{"formula": "KEu2Si4O10F (P21/c, 72 atoms per cell, diffraction)", "source": "lab-measured", "volume of the unit cell": "1051 Å³, or 14.60 Å³ per atom"}
{"formula": "CaH9C2O4Cl2 (P21/c, Z = 4, 293 K, diffraction)", "source": "lab-measured", "volume of the unit cell": "789.9 Å³, or 10.97 Å³ per atom"}
{"formula": "CuGaSe2 (chalcopyrite, I-42d, Z = 4, powder XRD)", "source": "lab-measured", "volume of the unit cell": "347.3 Å³, or 21.70 Å³ per atom"}
{"formula": "DyNiSb (MgAgAs type (half-Heusler), F-43m, Z = 4)", "source": "lab-measured", "volume of the unit cell": "249.8 Å³, or 20.82 Å³ per atom"}
{"formula": "MnO (Fm-3m, 8 atoms per cell, diffraction)", "source": "lab-measured", "volume of the unit cell": "88.18 Å³, or 11.02 Å³ per atom"}
{"formula": "Cr2GaN (P63/mmc, Z = 2, powder XRD)", "source": "lab-measured", "volume of the unit cell": "91.51 Å³, or 11.44 Å³ per atom"}
{"formula": "BiIO (P4/nmm, Z = 2, diffraction)", "source": "lab-measured", "volume of the unit cell": "147 Å³, or 24.50 Å³ per atom"}
{"formula": "HfGeO4 (scheelite, I41/a, 24 atoms per cell)", "source": "lab-measured", "volume of the unit cell": "247 Å³, or 10.29 Å³ per atom"}
{"formula": "Ge3Bi2Te6 (trigonal, R-3m, hexagonal axes, 33 atoms per cell, XRD)", "source": "lab-measured", "volume of the unit cell": "990.4 Å³, or 30.01 Å³ per atom"}
{"formula": "Ag2Yb (CaC2 type, I4/mmm, 6 atoms per cell)", "source": "lab-measured", "volume of the unit cell": "116.6 Å³, or 19.44 Å³ per atom"}
{"formula": "Ni21B6Sb2 (Fm-3m, Z = 4, diffraction)", "source": "lab-measured", "volume of the unit cell": "1186 Å³, or 10.22 Å³ per atom"}
{"formula": "TePb2O5 (C2/c, Z = 4, diffraction)", "source": "lab-measured", "volume of the unit cell": "469.1 Å³, or 14.66 Å³ per atom"}